Y2CuAgC in P4/mmm, No. 123 | HISS (remark: without LO-TO splitting) | ω_max(Γ): 625 cm-1
Pb3TiO5 in P21, No. 4 | r2SCAN (remark: without LO-TO splitting) | ω_max(Γ): 767 cm-1
TaNb2Mn3 in P4/mmm, No. 123 | PET-OMat-S (machine-learned potential) (remark: without LO-TO splitting) | ω_max(Γ): 299 cm-1
NiW3 in Fm-3m, No. 225 | PBEsol (remark: without LO-TO splitting) | ω_max(Γ): 193 cm-1
LiTaN2 in I-42d, No. 122 | HSE06 (remark: without LO-TO splitting) | ω_max(Γ): 952 cm-1
alpha-BiTaO4 | r2SCAN (remark: without LO-TO splitting) | ω_max(Γ): 902 cm-1
Sc2V2O7 in P-1, No. 2 | r²SCAN+U (remark: without LO-TO splitting) | ω_max(Γ): 809 cm-1
Gd2O2S in P-3m1, No. 164, on the lattice of Er2O2S | r2SCAN (remark: without LO-TO splitting) | ω_max(Γ): 469 cm-1
BiAlO3 in P4mm, No. 99 | r2SCAN (remark: has imaginary modes; without LO-TO splitting) | ω_max(Γ): 685 cm-1
Na2TbMoO4(PO4) in Ibca, No. 73 | r2SCAN (remark: without LO-TO splitting) | ω_max(Γ): 1144 cm-1
Na2TaBiO6 in R3, No. 146 | PBEsol (remark: without LO-TO splitting) | ω_max(Γ): 802 cm-1
K2GeF6 in P63mc | r2SCAN (remark: without LO-TO splitting) | ω_max(Γ): 639 cm-1 [observed: K2GeF6 (P-3m1): highest zone-centre phonon 630 cm⁻¹ (powder, Raman)]